[HSE06] strontium metaniobate (space group Pbcn): average volume per atom = 13.4 Å3/atom [measured: SrNb2O6 (P21/c): volume = 13.18 Å³/atom (diffraction)]
[r2SCAN] CsCl-type GdRh: density of states at the Fermi energy = 0.41 per eV per atom